Computed values

GaTlO2 (space group P41212) by a Pourbaix diagram (r2SCAN, with tabulated energies of ions and oxides) → highest atomic fraction in aqueous or gaseous species (excluding O and H atoms) at pH 1 over the potential range −0.7 to 0.7 V 100 %, volume ratio of oxygen-containing solid products to the parent phase at its least stable potential between −0.7 and 0.7 V at pH 1 0.0, maximum aqueous decomposition free energy ΔG_pbx between −0.7 and 0.7 V at pH 1 0.45 eV/atom